First-principles data

Calculations on orthorhombic Sr-Ag compound SrAg (Pnma) with r2SCAN yield a ρ$_{a}$(300 K) of 19 micro-ohm cm, a ρ$_{b}$(300 K) of 15 micro-ohm cm and a ρ$_{c}$(300 K) of 27 micro-ohm cm.

With rev-vdW-DF2, we obtain for rhombohedral gallium(II) sulfide (R$\bar{3}$m) a computed smallest direct gap of 1.315 eV. Experiment gives GaS (3-layer polytype, R-3m) a band gap of 2.55 eV (film, room-temperature photoluminescence).

Calculations on orthorhombic calcium indium nitride (Ca$_{2}$InN) (Cmcm) with r2SCAN+rVV10 yield a modulus of rigidity of 36 GPa and an elastic modulus of 86 GPa.

With r2SCAN+rVV10, we obtain for orthorhombic zinc indium tin selenide (ZnInSnSe$_{4}$) (Imma) a plasma energy of 2.66 eV, an RMS Fermi velocity of 4.95 ×10⁵ m/s, a ρλ of 35.4 ×10⁻¹⁶ Ω m², a minimum plasma frequency of 2.37 eV, a maximum Drude plasma frequency of 3.07 eV and a ρλ along the most favorable axis of 27.5 ×10⁻¹⁶ Ω m².

With r2SCAN, we obtain for Mg2CdZnO4 (P3m1) a conduction-band effective mass of 0.31 m0.

With r2SCAN, we obtain for Ca2Au5Si (I4mm) an interband imaginary permittivity ε″ at 3 eV of 4.9 and an interband imaginary permittivity ε″ at 5 eV of 4.8.

Calculations on Ca2Pt4Ge3 (Cmce) with r2SCAN yield an unscreened intraband plasma energy of 4.10 eV, a lowest of the three principal unscreened plasma energies of 4.01 eV, a lowest bulk plasmon energy of 13.95 eV, a LSPR quality factor −ε′/ε″ (λ = 633 nm) of 0.43, a fraction of incident sunlight absorbed by an opaque specimen of 38 % and a daylight transmittance of a 10 nm film of 34 %.

With r2SCAN+rVV10 with HSE06 band edges, we obtain for rhombohedral B$_{6}$As (01$\bar{1}$2) on top of orthorhombic CoAsS (120) an E$_{v}$(B$_{6}$As) - E$_{v}$(CoAsS) of -0.96 eV and an E$_{c}$(B$_{6}$As) - E$_{c}$(CoAsS) of 0.65 eV.

Calculations on rhombohedral barium bismuth oxide (Ba$_{4}$BiO$_{6}$) (R$\bar{3}$c) with r2SCAN yield a bismuth electric field gradient (V$_{zz}$) of -4.32 ×10²¹ V/m², an asymmetry parameter of the electric field gradient at Bi of 0.00, an absolute value of eQV_zz/h at the bismuth nucleus of 44.1 MHz, a Bi NQR frequency ν$_{NQR}$ (highest line) of 7.34 MHz, an oxygen electric field gradient (V$_{zz}$) of 6.64 ×10²¹ V/m² and an asymmetry parameter of the electric field gradient at O of 0.28.

Calculations on D023 hafnium trialuminide (I4/mmm) with r2SCAN (remark: metallic, and in good metals electrons carry most of the heat) yield an electronic thermal conductivity κ$_{e}$ at 300 K estimated using the Wiedemann-Franz law of 66 W/m-K, a bulk-to-shear modulus ratio of 1.26, a longitudinal wave speed c$_{L}$ of 6.06 km/s, a v$_{t}$ of 3.76 km/s, an average speed of sound of 4.15 km/s, a θ$_{D}$ of 482 K and a κ$_{ph}$,min of 1.1 W/m-K.

With r2SCAN+rVV10, we obtain for monoclinic scandium chromium telluride (ScCr$_{2}$Te$_{4}$) (C2/m) a Sc spin moment magnitude (with SOC) of 0.18 μB, a Cr spin moment magnitude (with SOC) of 3.43 μB, a Te spin moment magnitude (with SOC) of 0.13 μB and a total spin mag. moment incl. SO coupling of 7.02 μB per formula unit.

Calculations on EuCrO4 (I41/amd) (at 300 K) with r2SCAN yield a phononic part of the thermal conductivity of 6.0 W/m-K, a lattice thermal conductivity without isotope scattering of 6.1 W/m-K, a κ$_{L}$ at 100 nm grain size of 4.0 W/m-K, a phononic thermal diffusivity of 2.7 mm²/s, a constant-volume heat capacity of 2.22 MJ/(m³ K) and a heat-capacity-weighted anharmonic linewidth-to-frequency ratio in percent of 2.7.

Calculations on a (100) slab of tetragonal barium palladium phosphide (BaPdP) (I4$_{1}$md) (8.7 Å film) with r2SCAN+SOC yield a density of states within about 0.2 eV of the Fermi energy of 0.683 states/eV per atom.

Calculations on monoclinic magnesium zinc sulfide (MgZn$_{3}$S$_{4}$) (Pm) with r2SCAN yield a maximum Pockels coefficient r$_{max}$ of 1.23 pm/V, a maximum electro-optic figure of merit n³r of 13.7 pm/V and a maximum n³r/ε with ε along the applied field of 1.68 pm/V.

With r2SCAN, we obtain for ScLaPt2Al2 (P-3m1) (remark: without LO-TO splitting) a highest-frequency Γ mode without LO–TO splitting of 330 1/cm.

Calculations on tetragonal Rh-Pt-Zn compound RhPt$_{6}$Zn (P4/mmm) with r2SCAN yield a Rh-4d N(E$_{F}$) per eV per Rh atom of 1.81, a Pt-5d N(E$_{F}$) per eV per Pt atom of 1.09 and a Zn-3d N(E$_{F}$) per eV per Zn atom of 0.011.

Calculations on tetragonal sodium silver bromide (NaAg$_{4}$Br$_{5}$) (I4/mmm) with HSE06 (remark: without LO-TO splitting) yield a highest-frequency Γ mode without LO–TO splitting of 154 1/cm.

With B3LYP, we obtain for tetragonal In$_{3}$P$_{2}$Sb (I$\bar{4}$m2) (at 2 GPa) a computed energy band gap of 1.0 eV.

With HSE06, we obtain for trigonal lanthanum lutetium scandium oxide (La$_{3}$LuSc$_{2}$O$_{9}$) (P3m1) (-2% biaxial strain in the (0001) plane) a strain perpendicular to the (0001) plane of 2.317 %.

Calculations on orthorhombic Ta-Mo-Co compound TaMoCo$_{6}$ (Pmm2) with r2SCAN yield an electronic density of states N(E$_{F}$) with SO coupling of 0.54 per eV per atom.

With r2SCAN, we obtain for TbCoGe (Pnma) an average volume per atom of 18 Å³/atom.

With HSE06, we obtain for hexagonal SrTmSi$_{4}$N$_{7}$ (P6$_{3}$mc) (remark: 4f levels left out) a computed energy band gap of 4.3 eV.

Calculations on monoclinic BaSiSe$_{3}$ (C2/m) with PBEsol yield an E$_{f}$ of -1.1 eV atom⁻¹.

Calculations on C17H17N3O2 (Pc) with r2SCAN+rVV10 yield an energy separation between the two highest valence bands of 0.00 eV.

Calculations on wurtzite-derived orthorhombic zinc tin nitride (Pna2$_{1}$) with r2SCAN yield a single-crystal elastic constant C44 of 62.1 GPa, a single-crystal elastic constant C55 of 59.4 GPa and a single-crystal elastic constant C66 of 69.7 GPa.

Calculations on a Ni (111)/TiSi (001) (FeB structure) stack with r2SCAN+rVV10 yield a separation between the metal and substrate slabs of 1.67 Å.

Calculations on hexagonal lanthanum trifluoride (P6$_{3}$cm) with r2SCAN shifted to the HSE06 gap yield a n$_{∞}$ of 1.59, an electronic part of the relative permittivity (ε$_{el}$) of 2.51, a n at 589 nm of 1.59, an optical birefringence (λ → ∞) of 0.002, a Δn(589 nm) of 0.002 and an Abbe coefficient of 110. As measured, LaF3 (P-3c1) has a refractive index of 1.6 (single crystal, at 550 nm, birefringent).

With r2SCAN, we obtain for hexagonal barium strontium yttrium oxide (BaSr$_{2}$Y$_{6}$O$_{12}$) (P$\bar{6}$) an rms thermal displacement of Ba atoms parallel to c at 298 K of 0.103 Å, a r.m.s. amplitude of thermal vibration of Ba transverse to the c-axis at T = 298 K of 0.111 Å, an rms thermal displacement of Sr atoms parallel to c at 298 K of 0.071 Å, a r.m.s. amplitude of thermal vibration of Sr transverse to the c-axis at T = 298 K of 0.082 Å, an rms thermal displacement of Y atoms parallel to c at 298 K of 0.061 Å and a r.m.s. amplitude of thermal vibration of Y transverse to the c-axis at T = 298 K of 0.069 Å.

Calculations on tetragonal Na$_{2}$[B(OH)$_{4}$]Cl (P4/nmm) with r2SCAN yield a NN H–O separation of 0.97 Å, a NN B–O separation of 1.48 Å, a NN H–Cl separation of 2.29 Å and a NN Na–O separation of 2.43 Å.

Calculations on KCm(NH2)4 (C2/c) with r2SCAN yield an energy above hull (E$_{hull}$) of 0.0 meV per atom, an energy of cohesion of 3.59 eV atom⁻¹, a ρ$_{calc}$ of 3.63 g/cm3, a net magnetisation of 0.00 μB per formula unit and a formation energy per atom including spin-orbit coupling of -0.557 eV atom⁻¹.

With HSE06, we obtain for NaMgSb (P4/nmm) a computed lowest direct bandgap of 1.72 eV.

With r2SCAN, we obtain for Be4SiO3N2 (Cmc21) a computed energy band gap of 6.4 eV.